{"formula": "Nb3ICl7", "sg": "P3m1", "xc": "r2SCAN+rVV10", "maximum phonon frequency [cm⁻¹]": 376, "highest Γ-point LO phonon wavenumber [cm⁻¹]": 375, "first moment of the normalized phonon density of states [cm⁻¹]": 201, "Debye temperature ΘD based on the mean phonon frequency ⟨ω⟩ [K]": 386, "energy of zero-point lattice vibrations [meV per atom]": 37.5}
{"formula": "K2O2", "sg": "Cmce", "xc": "DFT (r2SCAN)", "a-axis length [Å]": 6.706, "b-axis lattice constant [Å]": 6.966, "c-axis lattice parameter [Å]": 6.476, "expt.": "a = 6.736, b = 7.001, c = 6.479 Å (diffraction, on the paper's own axes)"}